First-principles data

[HSE06+SOC] CaYCuS3 [#63], electrons as charge carriers: thermoelectric power at room temperature and a carrier density of 1e+18 cm⁻³ = -458 μV/K, thermoelectric power at room temperature and a carrier density of 1e+19 cm⁻³ = -264 μV/K, thermoelectric power at room temperature and a carrier density of 1e+20 cm⁻³ = -99 μV/K, thermoelectric power at room temperature and a carrier density of 1e+21 cm⁻³ = -24 μV/K
[r²SCAN with HSE06 band edges] Sr6SnO8 [#225], manganese dopant on a tin site (remark: further charges may be stable): zero-phonon line for electron capture in charge state +1 = 3.20 eV, relaxation energy E_rel (electron capture, initial charge +1) = 0.73 eV, average phonon energy for electron capture in charge state +1 = 63 meV, Huang–Rhys factor S (lower bound, electron capture, q = +1) = 11.7, peak emission energy Eem for electron capture at charge +1 (if radiative) = 2.47 eV
[r²SCAN+U] In3VO6 [#148]: electron eff. mass (ab plane) = 0.28 mₑ, electron effective mass along c = 0.30 mₑ
[r²SCAN] Sc8RuBi2 [#71]: average Bader charge of Sc = 1.04 e, average Bader charge of Ru = -3.87 e, average Bader charge of Bi = -2.24 e
[r²SCAN+U] FeSbO4 [I41md]: mass density = 6.03 g cm⁻³, ΔE vs. competing phases = -80 meV per atom; vs experiment: FeSbO4 (rutile, P42/mnm): density = 6 g/cm³ (powder)
[PBEsol] Sr3PbS4 [#221]: εs = 53.3
[MACE-MPA-0 (machine-learned potential)] HgZn2S3 [Imm2], (100) surface, 3.9 Å film: surface energy = 0.22 J/m2
[r²SCAN+rVV10] germanium telluride (GeTe) [#59]: B/G = 1.08, longitudinal elastic wave velocity (vl) = 3.59 km/s, sound velocity vT (shear mode) = 2.32 km/s, average elastic wave velocity vm = 2.54 km/s, Debye temperature (ΘD) = 253 K, amorphous limit of the lattice thermal conductivity = 0.51 W/m-K; vs experiment: GeTe (R3m): longitudinal speed of sound = 3437 m/s, or 3.437 km/s, transverse speed of sound = 1.8 km/s (polycrystal, resonant ultrasound spectroscopy), mean speed of sound = 2.19 km/s (polycrystal, 295 K, ultrasonic pulse-echo); GeTe (trigonal, distorted NaCl, R3m): Debye temperature = 205 K (calorimetric, three-dimensional Debye fit, 50 K to room temperature)
[r²SCAN] LiAgZnF4 [Imma]: hole effective mass along a = 8.7 mₑ, hole effective mass along b = 12 mₑ, hole mass parallel to the c-axis = 17 mₑ
[r²SCAN] Na2PtSe3 [#12]: volume per atom = 22.2 Å3/atom
[r²SCAN] MgCuZn [#115]: principal component of the electric field gradient at the copper site = -3.88 ×10²¹ V/m², copper electric field gradient (EFG) asymmetry parameter = 0.11, magnitude of the Cu quadrupole coupling constant = 20.6 MHz, highest-frequency Cu NQR line = 10.3 MHz, principal component of the electric field gradient at the zinc site = -3.51 ×10²¹ V/m², zinc electric field gradient (EFG) asymmetry parameter = 0.22
[vdW-DF3-opt1] Cd4O3S [I-42m], at 12 GPa (remark: doubtful: the gap is so narrow that the bands may be crossed or inverted): calculated minimum direct energy gap = 0.065 eV